{"formula": "C3H4EuN4O3", "sg": "P21/c", "xc": "HSE06 hybrid DFT", "calculated band gap [eV]": 2.80}
{"formula": "Al6GaP4As3", "sg": "R3m", "case": "(0001) in-plane biaxial strain of -1.6%", "xc": "WC", "calculated band gap [eV]": 0.82}
{"formula": "Rb2TiI4Cl2", "sg": "C2/m", "xc": "HSE06 hybrid DFT", "calculated band gap [eV]": 1.91}
{"formula": "Eu4MgTi3O12", "sg": "P-1", "xc": "HSE06 hybrid DFT", "calculated band gap [eV]": 0.14}
{"formula": "Mg2Al2Se5", "sg": "P-3m1", "case": "at 3 GPa", "xc": "DFT-LDA", "calculated band gap [eV]": 1.32}
{"formula": "BiMg2ScMo6O24", "sg": "Pc", "xc": "HSE06 hybrid DFT", "calculated band gap [eV]": 3.21}
{"formula": "PtC4O2N2H10Cl2", "sg": "P-1", "xc": "HSE06 hybrid DFT", "calculated band gap [eV]": 4.28}
{"formula": "NaAg7Cl12", "sg": "Im-3", "xc": "HSE06 hybrid DFT", "calculated band gap [eV]": 0.00}
{"formula": "Zr8OsRu", "sg": "P-1", "case": "uniaxial strain ∥ [001]: +0.8%", "xc": "HSE06 hybrid DFT", "calculated band gap [eV]": 0.00}
{"formula": "Li2PbGeS4", "sg": "I-42m", "measured": "band gap = 2.41 eV", "xc": "DSH", "calculated band gap [eV]": 3.33}
{"formula": "FrKAgAuTe2", "sg": "P3m1", "xc": "LAK", "calculated band gap [eV]": 0.00}
{"formula": "GaAl2As2Sb", "sg": "I-4m2", "case": "+2.25% strain along [100], no Poisson relaxation", "xc": "evGW@r2SCAN", "calculated band gap [eV]": 1.78}
{"formula": "Bi2S3", "sg": "R-3m", "measured": "Bi2S3 (phase not stated): band gap = 1.3 eV (direct, approximate)", "xc": "HSE06 hybrid DFT", "calculated band gap [eV]": 1.28}
{"formula": "Mg5NiPt6", "sg": "Immm", "xc": "r2SCAN meta-GGA", "calculated band gap [eV]": 0.00}
{"formula": "Ta9Nb18CoB36", "sg": "Imm2", "case": "ISPIN = 1", "xc": "r2SCAN meta-GGA", "calculated band gap [eV]": 0.00}
{"formula": "Ba3Ga3NbSi2O14", "sg": "P321", "xc": "DD-RSH-CAM with spin-orbit coupling", "calculated band gap [eV]": 7.11}
{"formula": "CuGaSeS", "sg": "I212121", "measured": "CuGaSeS (I-42d): band gap = 2.08 eV (experimental value quoted from Samanta)", "xc": "HSE06 hybrid DFT", "calculated band gap [eV]": 1.74}
{"formula": "BaB2Se4", "sg": "I4/m", "xc": "HSE06 hybrid DFT", "calculated band gap [eV]": 3.16}
{"formula": "CH5N5O", "sg": "Fdd2", "xc": "HSE06 hybrid DFT", "calculated band gap [eV]": 5.16}
{"formula": "filled β-cristobalite-type CsTaN2", "sg": "Fd-3m", "measured": "band gap = 2.2 eV (powder, diffuse reflectance)", "xc": "HSE06 hybrid DFT", "calculated band gap [eV]": 3.14}
{"formula": "KCaAt3", "sg": "P6_3/mmc", "xc": "r2SCAN meta-GGA", "calculated band gap [eV]": 2.88}
{"formula": "PtPd3Co4", "sg": "I4/mmm", "xc": "DFT-LDA", "calculated band gap [eV]": 0.00}
{"formula": "copper zinc tin selenide", "sg": "I-42m", "case": "with r2SCAN cell and atomic positions", "measured": "Cu2ZnSnSe4 (kesterite, I-4): band gap = 1.0 eV (approximate value)", "xc": "PBEsol-1/2", "calculated band gap [eV]": 0.44}
{"formula": "GeSi3", "sg": "I-42d", "xc": "LC-ωPBE", "calculated band gap [eV]": 5.19}